{"formula": "monoclinic lithium platinum oxide Li₂PtO₃", "sg": "C2/m, no. 12", "xc": "r2SCANh", "calculated smallest direct band-gap energy Eg,dir [eV]": 3.46, "volumetric mass density [g/cm³]": 7.75, "decomposition energy (negative if stable) [meV atom⁻¹]": -79, "measured": "band gap = 2.3 eV (UV-visible reflectance)"}
{"formula": "PbPdBr6", "sg": "P42/m", "xc": "r2SCAN+rVV10", "volume per atom [Å³/atom]": 29.6}
{"formula": "cubic Y₃Pb intermetallic", "sg": "Pm3̄m, no. 221", "xc": "r2SCAN", "E_form [eV per atom]": -0.38}
{"formula": "cubic Mg₂SiO₄", "sg": "Fd3̄m, no. 227", "case": "external pressure of 2.5 GPa", "xc": "PBEsol", "electron effective mass [m_e]": 0.39}
{"formula": "rhombohedral zinc nickel fluoride ZnNiF₆", "sg": "R3̄, no. 148", "xc": "r2SCAN+U", "volume per atom [Å³/atom]": 11.1}
{"formula": "ZrCoSi2", "sg": "Cmcm", "xc": "PBE", "volumetric mass density [g/cm³]": 5.81, "cohesive energy per atom [eV per atom]": 5.81, "Fermi-level density of states [per eV per atom]": 0.45}
{"formula": "KSnP", "sg": "P63mc", "xc": "HSE06", "calculated Eg (direct) [eV]": 1.660}
{"formula": "4H-SnS2", "sg": "P63mc", "case": "sheet, 3 layers", "xc": "PBE+D3(BJ)", "cleavage energy [J/m²]": 0.34}
{"formula": "tetragonal Pd₄Sn intermetallic", "sg": "I4/m, no. 87", "xc": "PBE", "magnetic moment per atom [μB/atom]": 0.00}
{"formula": "SrGaSi", "sg": "Pmna", "case": "2 + 2 superlattice", "xc": "PBEsol", "electronic density of states near the Fermi level (within about 0.4 eV) [states/eV per atom]": 0.430}
{"formula": "cubic Cs₂SiF₆", "sg": "Fm3̄m, no. 225", "xc": "PBE", "calculated energy gap [eV]": 7.27}
{"formula": "cubic Mg₂CO₄", "sg": "Fd3̄m, no. 227", "xc": "r2SCAN", "volumetric mass density [g/cm³]": 3.67, "decomposition energy (negative if stable) [meV atom⁻¹]": 546, "cohesive energy per atom [eV per atom]": 5.08}
{"formula": "rhombohedral iron scandium oxide FeScO₃", "sg": "R3m, no. 160", "xc": "r2SCAN+U+rVV10", "volume per atom [Å³/atom]": 11.2}
{"formula": "orthorhombic CaH₂", "xc": "r2SCAN+rVV10", "E_form [eV per atom]": -0.70, "measured": "formation enthalpy = -45.1 kcal/mol, or -0.652 eV/atom (orthorhombic, C29 type)"}
{"formula": "tetragonal lanthanum aluminum germanide LaAlGe", "sg": "I4₁md, no. 109", "case": "biaxially strained by +3.6% in the (001) plane", "xc": "r2SCAN", "remark": "doubtful", "Drude ħω_p (ab-plane component) [eV]": 2.426, "ħω_p,c [eV]": 1.670}
{"formula": "monoclinic SrSeBr", "sg": "P2₁/c, no. 14", "xc": "vdW-DF-cx", "volume per atom [Å³/atom]": 27.8}